DFT results

## MgZnO2 (space group P-4m2)
LDA results
electron effective mass: 0.26 electron masses

## double perovskite Ba2LuNbO6
r²SCAN results
energy to give off O2: 10.60 eV per molecule
mass that the first step gives off as O2: 6.3 %

## CeZr2GeO8 (space group I-42m)
r²SCAN results
density: 6.15 g/cm³
energy above competing phases: 38 meV/atom
cohesive energy: 6.72 eV/atom

## NaAuTe (space group P6_3/mmc)
r²SCAN results
formation energy: -0.61 eV per atom

## VTa3N4 (space group P-6m2)
r²SCAN results
elastic constant C44: 240.3 GPa
Poisson's ratio (Hill average): 0.208
longitudinal speed of sound in a polycrystal: 7.249 km/s
transverse speed of sound in a polycrystal: 4.402 km/s
elastic Debye temperature: 666.3 K

## Au2SO3 (space group R-3)
r²SCAN results
formation energy: -0.50 eV per atom

## La2Sb (space group I4/mmm)
r²SCAN results
volume: 33.0 Å³ per atom
measured: volume 32.32 Å³/atom (diffraction)

## HfSSe (space group C2/m), sheet, 2 layers
MACE-MPA-0+D3(BJ) (machine-learned potential) results
cleavage energy: 0.44 J/m²

## CuZnAl4 (space group I422)
GGA-PBEsol results
density of states within about 0.2 eV of the Fermi level: 0.282 states/eV per atom

## YTeI (space group Pmmn)
r²SCAN+D4 results
volume: 38.8 Å³ per atom

## AgCuAl (space group P3m1)
PET-OMat-S (machine-learned potential) results
lowest optical phonon at the zone centre (negative if imaginary): 87.90 cm⁻¹

## (H3O)NO3 (space group R3)
HSE results
calculated least direct gap: 5.84 eV

## cubic BaF2 (space group Fm-3m), -2% biaxial strain in the (111) plane
PET-OMat-S (machine-learned potential) results
volume: 20.2 Å³ per atom
measured: unstrained BaF2 (Fm-3m): volume 19.86 Å³/atom (diffraction)

## Pb4GeSeTe4 (space group R3m), +1.6% biaxial strain in the (0001) plane, other dimensions held
GGA-PBEsol results
remark: doubtful
hole mass (harmonic mean over directions): 0.123 m_e

## ZrGe (space group Cmcm)
a learned potential, Reuss's bound at 300 K, on a structure that the potential relaxed and DFT didn't results
Reuss bulk modulus at 300 K by a learned potential: 118.4 GPa

## KBaSrPt (space group P3m1)
r²SCAN+rVV10 results
volume: 48.5 Å³ per atom

## CuInAsCl (space group I2_12_12_1), +1% biaxial strain in the (100) plane
LDA results
calculated band gap: 0.00 eV

## Ag2In3 (space group P-3m1)
GGA-PBEsol results
volume: 22.3 Å³ per atom

## CsTh2Se6 (space group Immm)
r²SCAN+rVV10 results
density: 6.45 g/cm³
energy above competing phases: -35 meV/atom
cohesive energy: 5.01 eV/atom
states at Fermi level: 0.08 per eV per atom

## ThPtSi (space group I4_1md)
GGA-PBEsol results
mean linear thermal expansion at 300 K in the full quasi-harmonic approximation by PBEsol: 7.9 10⁻⁶/K
share of the other modes' expansion at 300 K that stiffening modes cancel, by PBEsol: 0.0 %
mismatch with 8 × 10⁻⁶/K of the mean linear thermal expansion from 300 to 1000 K by PBEsol: 0.0 10⁻⁶/K

## MgZrNb2S6 (space group Cm)
r²SCAN results
calculated band gap: 0.00 eV

## TaNbO5 (space group P2/m), +2.25% biaxial strain in the (001) plane, other dimensions held
GGA-PBE results
remark: doubtful
hole mass (harmonic mean over directions): 5.834 m_e

## Cs3TlF4 (space group Pm-3m)
HSE results
formation energy: -2.43 eV per atom

## Cs2CrI4 (space group Cmce)
r²SCAN+rVV10 results
density: 4.46 g/cm³
energy above competing phases: 6 meV/atom
cohesive energy: 2.88 eV/atom

## EuPd2Sb (space group Fm-3m)
r²SCAN results
largest atomic moment: 6.64 μB
magnetisation: 0.00 T
size of the spin polarisation at Fermi level: 0.0 %
lead of parallel spins over the best other order: -9 meV per magnetic atom

## layered double perovskite BaSmCo2O6
r²SCAN results
remark: 4f moments left out
magnetic moment: 0.44 μB per atom

## ScCuSn (space group F-43m)
GGA-PBEsol results
volume: 19.4 Å³ per atom

## K3Fe2F7 (space group I4/mmm)
r²SCAN results
calculated least direct gap: 1.13 eV

## Nb3Ir (space group Pm-3n)
GGA-PBEsol results
electron-phonon coupling constant λ: 0.667
electrons' mean free path at 300 K: 3.877 nm

## Na2LiInAs2 (space group Ibam)
r²SCAN+rVV10 results
shear modulus: 20 GPa
Young's modulus: 50 GPa

## AlBAs2 (space group R3m), +1.6% biaxial strain in the (0001) plane
PBEsol on HSE06 bands with spin–orbit coupling results
electron mobility at 300 K (mean over directions): 1378 cm²/(V s)
electron mobility at 300 K (in the strained plane, on average): 1693 cm²/(V s)
electron mobility at 300 K (normal to the strained plane): 747.0 cm²/(V s)
hole mobility at 300 K (mean over directions): 541.9 cm²/(V s)
hole mobility at 300 K (in the strained plane, on average): 715.1 cm²/(V s)
hole mobility at 300 K (normal to the strained plane): 195.5 cm²/(V s)

## B20 PtAl, lead on the aluminum site, 1 in 16
GGA-PBEsol results
density of states within about 0.4 eV of the Fermi level: 0.135 states/eV per atom